Computed values

r²SCAN run on SnGeF6 (P3) finished: volume = 14.5 A^3/atom
PBE run on Li4NH (I4_1/a), +2% biaxial strain parallel to (100), zero out-of-plane strain finished: direction-averaged hole mass m_h (harmonic mean) = 2.545 mₑ
r²SCAN, of the electrons alone, at long wavelengths run on Na2ZnCl4 (sodium zinc chloride) (I-42m) finished: optical index n = 1.584, birefringence = 0.014
AM05 run on RuNbN2 (ruthenium niobium nitride) (P-3m1) finished: calculated energy gap = 0.00 eV
HSE06 run on SBrCl3 (Pc) finished: calculated energy gap = 3.05 eV
r²SCAN+rVV10 run on MoO3 (Cmcm) finished: volume = 14.1 A^3/atom; vs measured: MoO3 (Pnma): volume 12.69 Å³/atom (diffraction)
PBE run on Gd2GaAsS2 (P-3m1) finished: net magnetic moment μ = 0.00 μB per atom
r²SCAN+rVV10 run on LuPS4 (P-1), (010)-oriented surface finished: E_surf = 0.23 J m⁻²
PBEsol against the same mixture run on Sr2Al2O5 (strontium aluminum oxide) (Ima2), compare: mixture finished: PBEsol decomposition energy ΔE_decomp (compound minus competing-phase mixture) = 24 meV/atom
PBE run on In2Ga2Se3Te, 2D form, strained +3% along both in-plane axes (remark: doubtful) finished: conduction band minimum below the vacuum level = 4.42 eV
r²SCAN+rVV10 run on RbSc(SO4)2 (C2/m) finished: ρ_calc = 2.96 g cm⁻³, energy above the lowest-energy combination of other phases = -24 meV/atom, energy of cohesion = 5.09 eV per atom
r²SCAN run on Mn2SiO4 (I-42m) finished: volume = 13.4 A^3/atom; vs measured: Mn2SiO4 (Pnma): volume 11.62 Å³/atom (diffraction)
PBEsol run on wurtzite MgSe (P6_3mc), +2% biaxial strain parallel to (0001), zero out-of-plane strain finished: calculated lowest direct band-gap energy E_dir = 2.289 eV; vs measured: unstrained MgSe (zinc blende, F-43m): band gap 4.05 eV (300 K)
r²SCAN+rVV10 run on ZnBeSe2 (zinc beryllium selenide) (I-42d) finished: net magnetic moment μ = 0.00 μB per atom
PBEsol run on LuNi2B2C (I4/mmm) finished: e-ph resistivity at 300 K (I ∥ ab) = 38.25 μΩ cm, ρ_c (phonon-limited, 300 K) = 41.76 μΩ cm, EPC constant λ = 0.910, electron mean free path at 300 K = 3.270 nm; vs measured: resistivity 46.8 μΩ cm (single crystal, in the basal plane, 295 K, in-plane resistivity), resistivity 47 μΩ cm (single crystal, 300 K), electron–phonon coupling constant 1.14 (single crystal, by McMillan's formula, from Tc and the Debye temperature)
PBEsol+DMFT at 600 K with a fixed double counting, paramagnetic run on FeAsSe (Pmn2_1), double counting: fixed, kelvin: 600 finished: PM-state E_gap (DMFT) = 0.0 eV, DMFT mass enhancement = 2.3, DMFT electronic specific heat coefficient per formula unit = 22.1 mJ/(mol K²), largest dynamically screened local magnetic moment along a single axis in the paramagnetic phase (DMFT) = 0.7 μB, largest equal-time local moment along one axis in DMFT = 1.81 μB; vs measured: FeAsSe (arsenopyrite type, P21/c): band gap 0.6 eV (ceramic, thermal gap, from resistivity at 600-900 K, resistivity vs temperature)
r²SCAN run on Ta2Nb3 (Fmmm) finished: formation energy from the elements = 0.00 eV per atom
PBE run on In2Al3P4As (Imm2), (100)-oriented surface, 4.0 Å thin film finished: calculated lowest direct band-gap energy E_dir = 2.103 eV
r²SCAN run on rutile ZnF2 finished: static relative permittivity = 7.5
GW (G₀W₀@PBEsol) run on c-BAs, +2.4% biaxial strain parallel to (111), zero out-of-plane strain finished: calculated energy gap = 1.67 eV; vs measured: unstrained BAs (cubic (zinc blende), F-43m): band gap 1.82 eV (single crystal, 300 K, UV-visible absorption)
r²SCAN run on Tl3AsSeS2 (Cm) finished: direction-averaged hole mass m_h (harmonic mean) = 0.687 mₑ
r²SCAN run on Ta4NiB4H (Immm) finished: ρ_calc = 13.43 g cm⁻³, energy above the lowest-energy combination of other phases = 34 meV/atom, energy of cohesion = 7.05 eV per atom, Fermi-level density of states = 0.21 per eV per atom
r²SCAN run on SrZn(CO3)2 (I-42d) finished: ρ_calc = 3.67 g cm⁻³, energy above the lowest-energy combination of other phases = 39 meV/atom, energy of cohesion = 5.53 eV per atom
PBE run on MgZnO2 (magnesium zinc oxide) (P4/mmm), shear strain of +4.5% between the [001] and [100] directions (remark: doubtful) finished: direction-averaged hole mass m_h (harmonic mean) = 0.761 mₑ